According to DFT-PBEsol, hexagonal RuNi2Cu intermetallic (#187) ((11-20) in-plane biaxial strain of +1%) has a minimum optical phonon frequency ω_min at the Γ point (imaginary modes negative) of 92.77 cm^-1. According to DFT (r2SCAN), rhombohedral Pr2ZnGeO6 (#148) (remark: 4f levels left out) has a distance to the convex hull of 19 meV per atom and a mass density of 7.30 g cm⁻³. At the DFT (r2SCAN) level, monoclinic Na3PaU2N6 (sodium protactinium uranium nitride) (#12) shows a magnitude of ms(U) with SOC of 0.84 μ_B. At the DFT (r2SCAN) level, monoclinic NaBrO4·H2O (#15) shows a distance to the convex hull of 186 meV per atom, a cohesive energy Ec of 2.94 eV/atom and a mass density of 2.63 g cm⁻³. According to r²SCAN+rVV10, triclinic Li2CaThCl8 (lithium calcium thorium chloride) (#2) has a Ca quadrupolar coupling magnitude of 2.69 MHz, a highest nuclear quadrupole resonance frequency of calcium of 0.545 MHz, a main component Vzz of the EFG tensor at Th of 25.2 ×10²¹ V/m², a η of the EFG at Th of 0.17, a Th quadrupolar coupling magnitude of 1892 MHz and a highest nuclear quadrupole resonance frequency of thorium of 564 MHz. According to r²SCAN+rVV10, the 99Ru Mössbauer spectrum of CsRuS2 (C2/m) has a δ(Ru) relative to metallic Ru of -0.28 mm/s, an eQV_zz(Ru) of -1.08 mm/s, a main component Vzz of the EFG tensor at Ru of -13.9 ×10²¹ V/m² and a η of the EFG at Ru of 0.04. At the r²SCAN+rVV10 level, triclinic C11H8Cl2N2O2 (#2) shows an effective electron mass at 3° to the a direction of 1.1 m_0 and an effective mass of electrons (3° from the normal to the a–c plane) of 9.2 m_0. According to BEEF-vdW, TiTa2NiSi4 (Pmm2) (at 1.5 GPa) has a DOS within ~0.2 eV of EF of 0.656 states/eV per atom. According to DFT (r2SCAN), cristobalite-type BPO4 (#82) has a volume of 10.5 A^3/atom. As measured, it has a volume of 10.38 Å³/atom (diffraction). According to DFT (r2SCAN), rhombohedral Zn2Ga6Al intermetallic (#146) has a CIE L* of 94, a CIE a* of 0.00, a CIELAB b* of 0.00 and a colour coordinate C* (CIELAB) of 1. At the HSEsol level, monoclinic Mg2Cd2TeSe3 (#5) shows a volume of 28.4 A^3/atom. At the HSE06 + spin-orbit coupling level, holes in LiTaO3 (P-1) shows a thermopower S with 1e+18 carriers/cm³ at 900 K of 830 μV/K, a thermopower S with 1e+19 carriers/cm³ at 900 K of 632 μV/K, a thermopower S with 1e+20 carriers/cm³ at 900 K of 434 μV/K and a thermopower S with 1e+21 carriers/cm³ at 900 K of 238 μV/K. At the MACE-MPA-0 (machine-learned potential) level, Zn3GaAlSe6 (R3m) shows a volume of 24.0 A^3/atom. At the r²SCAN+rVV10 level, BaSrZnSe3 (Pnma) shows a Sr quadrupolar coupling magnitude of 23.4 MHz, a highest nuclear quadrupole resonance frequency of strontium of 3.77 MHz, a main component Vzz of the EFG tensor at Zn of -3.21 ×10²¹ V/m², a η of the EFG at Zn of 0.05, a Zn quadrupolar coupling magnitude of 9.47 MHz and a highest nuclear quadrupole resonance frequency of zinc of 2.84 MHz. At the r²SCAN with HSE06 band edges level, a S vacancy (V_S) in tetragonal BiAl2S4 (bismuth aluminum sulfide) (#126) (defect formation energy minimized over growth conditions) shows an energy of formation for net charge +2 with the electron chemical potential at the VBM of -0.86 eV, an energy of formation for net charge +1 with the electron chemical potential at the VBM of 1.25 eV, an energy of formation for net charge 0 with the electron chemical potential at the VBM of 2.48 eV, an energy of formation for net charge -1 with the electron chemical potential at the VBM of 5.04 eV and an energy of formation for net charge -2 with the electron chemical potential at the VBM of 8.54 eV. At the r²SCAN + spin-orbit coupling level, electrons in monoclinic HgBeTe2 (mercury beryllium telluride) (#8) (remark: The undoped crystal's own electrons and holes change the coefficient by 10 μV/K or more up to 10¹⁸ per cm³ at 900 K, and the second set's often at heavier doping and lower temperature too. Those values hang on the gap, and on giving electrons and holes the same relaxation time. r2SCAN usually makes a gap too narrow. HSE06 gives these bands a gap of 1.37 eV) shows a thermopower S with 1e+18 carriers/cm³ at room temperature of -464 μV/K, a thermopower S with 1e+19 carriers/cm³ at room temperature of -286 μV/K, a thermopower S with 1e+20 carriers/cm³ at room temperature of -136 μV/K and a thermopower S with 1e+21 carriers/cm³ at room temperature of -38 μV/K.